Simulation summary

When SrBeGe (space group P-6m2) is calculated with r²SCAN, the density is 4.26 g/cm³, the cohesive energy is 3.59 eV/atom and the states at Fermi level is 0.32 per eV per atom. We ran r²SCAN on Rh2Cd5 (space group Pbam) and found that its volume is 19 Å³/atom. We ran PBEsol on rock-salt CaSe (space group Fm-3m) (-1% biaxial strain in the (001) plane) and found that its lowest optical phonon at the zone centre (negative if imaginary) is 175.5 cm⁻¹, its mean lattice thermal conductivity at 300 K is 16.73 W/(m K), its lattice thermal conductivity across the c axis at 300 K is 17.58 W/(m K), its lattice thermal conductivity along the c axis at 300 K is 15.03 W/(m K) and its mean lattice thermal conductivity at 300 K with a single isotope of each element is 18.24 W/(m K). We ran GFN1-xTB (tight binding) on InAl2PAs2 (space group I-4m2) and found that its volume is 23 Å³/atom. In experiments on ZrO2 (P42/nmc) at ambient pressure, the volume is 11.16 Å³/atom (diffraction). We ran PBE on ZrO2 (space group P42/nmc) (at 2.5 GPa) and found that its volume is 11 Å³/atom. We ran r²SCAN on KYbO2 (space group R-3m) and found that its energy of formation is -2.8 eV/atom. When KZrS2 (space group R-3m) is calculated with r²SCAN+rVV10, the density is 3.64 g/cm³, the energy above competing phases is -1 meV/atom, the cohesive energy is 5.05 eV/atom and the states at Fermi level is 0.40 per eV per atom. When BaIr2As2 (space group I4/mmm) is calculated with r²SCAN+rVV10, the highest plasma frequency of any direction is 4.34 eV and the difference between the highest and the lowest plasma frequency is 0.21 eV. We ran a learned potential, at 300 K with vibrations, on a structure that the potential relaxed and DFT didn't on Na4MnZr2Cl12 (space group Cmmm) and found that its volume at 300 K with vibrations by a learned potential is 26.10 Å³ per atom. We ran r²SCAN on Li2NiSb (space group F-43m) and found that its width of the clear window above the lowest plasmon is 0.00 eV, its width of the hyperbolic range of photon energy is 0.00 eV, its chroma C* is 40, its lightness L* is 45, its redness a* is 28 and its yellowness b* is -28. When CoBeB (space group Cmcm) is calculated with r²SCAN, the largest atomic moment is 0.54 μB, the magnetisation is 0.00 T, the size of the spin polarisation at Fermi level is 0.0 % and the lead of parallel spins over the best other order is -8 meV per magnetic atom. When OsO3 (space group Pmmm) is calculated with r²SCAN, the volume is 13 Å³/atom. When Zr3Nb2GaAl3 (space group P63/mcm) is calculated with PBEsol, the volume is 18 Å³/atom. When ScSnH (space group P-6m2) is calculated with phonons alone in r²SCAN, at 300 K, the mean free path of electrons at 300 K in r2SCAN is 6.7 nm. When GeSi2O6 (space group I-42d) (gap: G0W0) is calculated with the Bethe-Salpeter equation (on r²SCAN's bands), the binding energy of the lowest singlet exciton by the Bethe-Salpeter equation is 1.533 eV, the separation of the lowest singlet from the first that isn't dark is 0.000 meV and the height of the lowest singlet exciton above the lowest triplet is 397.5 meV. We ran r²SCAN on Sr2CdSn (space group Fm-3m) and found that its calculated band gap is 0.0 eV. As measured, unstrained AuGa2 (Fm-3m) has a volume of 18.57 Å³/atom (diffraction). When AuGa2 (space group Fm-3m) (+1.5% biaxial strain in the (001) plane) is calculated with PET-OMat-S (machine-learned potential), the volume is 20 Å³/atom. We ran r²SCAN on LiHfIrSn (space group P4mm) and found that its density is 11.21 g/cm³, its energy above competing phases is 404 meV/atom, its cohesive energy is 4.99 eV/atom and its states at Fermi level is 0.46 per eV per atom. We ran r²SCAN on Ca3Si4 (space group C2/c) and found that its net moment is 0.0 μB/atom. We ran PET-MAD-S 1.6 (machine-learned potential) on beta-Sn (+1% biaxial strain in the (001) plane) and found that its energy relative to the unstrained cell is 1.687 meV/atom and its mean in-plane stress, positive in tension is 0.960 GPa. We ran HSE06 defect energies in mass action on a 4H-SiC crystal grown in hydrogen (10^−1 bar, 2100 °C, anion share 1) with Al incorporated at 10^19.1 cm⁻³ and then heat-treated at 1200 °C (remark: hydrogen from H2 or its compound with the anion, whichever gives it the lower chemical potential) and found that its log10 of the holes per cm³ is 17.91 and its supersaturation is -0.950 eV. We ran LDA on NbP (space group P-6m2) and found that its volume is 15 Å³/atom. We ran r²SCAN on Ba2WO5 (space group P4mm) and found that its energy of formation is -2.9 eV/atom. We ran r²SCAN on AuTl2 (space group I4/mcm) and found that its phonon-limited resistivity at 300 K along the best direction is 41.64 μΩ cm. In the lab, ThTi2O6 (C2/m) shows a density of 6.08 g/cm³ (synthetic, solid-state reaction at 1610 C, X-ray diffraction). When ThTi2O6 (space group C2/m) is calculated with r²SCAN+rVV10, the density is 6.12 g/cm³, the energy above competing phases is 10 meV/atom and the cohesive energy is 7.36 eV/atom. We ran r²SCAN on La2AsTe (space group R-3m) and found that its shear modulus is 35 GPa and its Young's modulus is 90 GPa. When ZrTi3Ni12 (space group R-3m) is calculated with r²SCAN, the density is 8.30 g/cm³, the energy above competing phases is 14 meV/atom, the cohesive energy is 5.17 eV/atom and the states at Fermi level is 0.25 per eV per atom. When LaPd2Al2 (space group P4/nmm) is calculated with PBEsol, the density is 7.00 g/cm³ and the states at Fermi level is 0.77 per eV per atom. We ran PET-OMat-S (machine-learned potential) on AlGaP2 (space group P-4m2) and found that its energy of mixing from AlP and GaP in the F-43m structure is 1.192 meV/atom. When Si4Se3 (space group R-3) is calculated with G0W0 with spin-orbit coupling, the calculated band gap is 2.1 eV. We ran PBEsol on Zn2STe (space group P3m1) (at 1 GPa) and found that its change in volume is -1.595 %. When LiBr (space group F-43m) is calculated with an optimally tuned hybrid (PBE-based), the tuned share of exact exchange at short range is 53.0 % and the spread of the Wannier function that it's tuned on is 1.67 Å².